r2SCAN run on AlCaGe [P-6m2] finished: ΔHf = -0.54 eV/atom
PBEsol run on AlAsIn₅N₅ [P3m1] finished: θD^el = 304.7 K
r2SCAN+rVV10 run on C₄H₆CuN₈ [P2₁/c] finished: electron effective mass parallel to the layers = 17 m_e, electron effective mass for density of states calculations = 7.6 m_e, effective DOS Nc (T = 300 K) = 5.2e+20 cm⁻³, E(next same-spin CB) − E(lowest CB) = 0.00 eV, exchange splitting between the conduction band minima of the two spin channels = 2.76 eV, mh* = 14 m_e
r2SCAN run on beta-Si3N4 [P63/m], Al on Si's site next to a vacancy of N finished: metastable (2+/+) charge transition level above the VBM = 0.66 eV, metastable (+/0) charge transition level above the VBM = -0.07 eV
r2SCAN+U run on F₆MgNiRb₂ [P4/mmm] finished: energy separation to the next valence band of the same spin = 0.00 eV
r2SCAN+rVV10 run on Se₃Ta [P2₁/m] finished: number of 5d electrons per tantalum atom in filled states = 3.8, number of 4p electrons per selenium atom in filled states = 4.3, Se 4p-band center vs. EF (occupied states) = -4.15 eV
r2SCAN run on Ge2SiN4 [Imma], -0.75% biaxial strain in the (001) plane finished: elastic strain energy = 1.602 meV atom⁻¹, average in-plane stress (σxx + σyy)/2 (tensile > 0) = -3.714 GPa
PBEsol run on AlGaN₂ [R3m] finished: calculated electronic band gap = 2.64 eV
r2SCAN run on tetragonal OSn, migration of the germanium interstitial, doubly positive finished: Em in the (0 0 1) plane = 0.65 eV, 3D migration energy Em (upper bound) = 1.37 eV
r2SCAN+rVV10 run on Br₂ILaNPu [C2/m] finished: number of 5f electrons per plutonium atom in filled states = 5.2, centroid of the occupied Pu 5f PDOS (E_VBM = 0) = -0.85 eV, number of 2p electrons per nitrogen atom in filled states = 3.9, centroid of the occupied N 2p PDOS (E_VBM = 0) = -2.67 eV, number of 5p electrons per iodine atom in filled states = 5.3, centroid of the occupied I 5p PDOS (E_VBM = 0) = -2.78 eV
r2SCAN run on NbNi₂Si₂ [P4/mbm] finished: phonon contribution to the basal-plane electrical resistivity at room temperature = 51.60 micro-ohm cm, 300 K lattice-scattering resistivity along c = 21.09 micro-ohm cm, electron-phonon coupling parameter = 0.685, electronic mean free path ℓ at room temperature = 4.193 nm
r2SCAN + SOC run on AsNb [I4₁md], hole-type charge carriers (remark: The undoped crystal's own electrons and holes change the coefficient by 10 μV/K or more up to 10²⁰ per cm³ at 300 K, up to 10²⁰ at 600 K and up to 10²¹ at 900 K, and the second set's often at heavier doping and lower temperature too. Those values, of which some even have their sign reversed, hang on the overlap, and on giving electrons and holes the same relaxation time. r2SCAN can close a real gap. HSE06 gives these bands no gap) finished: absolute Seebeck coefficient S(T = 300 K) at doping level N = 1e+18 cm⁻³ = -14 μV/K, absolute Seebeck coefficient S(T = 300 K) at doping level N = 1e+19 cm⁻³ = -4 μV/K, absolute Seebeck coefficient S(T = 300 K) at doping level N = 1e+20 cm⁻³ = 67 μV/K, absolute Seebeck coefficient S(T = 300 K) at doping level N = 1e+21 cm⁻³ = 32 μV/K
r2SCAN run on CaGe₂Ni₂ [I4/mmm] finished: ΔHf = -0.56 eV/atom
r2SCAN + SOC run on LiMgPdSn-type CoRuSiV finished: vanadium orbital moment m_orb for S ∥ a = -0.004 Bohr magnetons, cobalt orbital moment m_orb for S ∥ a = 0.030 Bohr magnetons, ruthenium orbital moment m_orb for S ∥ a = -0.009 Bohr magnetons
r2SCAN run on Pb₆Se₅Te [Pmmm], S_Se center (site 2 of 3), site fraction 1/20 finished: unit-cell parameter a = 4.399 Å, b = 6.254 Å, length of lattice vector c = 13.21 Å, average of the 6 shortest interatomic distances from the doping site = 3.058 Å, relative change in mean atomic volume = -0.411 %
r2SCAN+D3 run on huanzalaite (MgO₄W) (remark: of the electrons alone, at long wavelengths) finished: optical index n = 2.03, optical birefringence = 0.212; vs lab value: refractive index 2.167 (at 1064 nm, greatest principal value, prisms)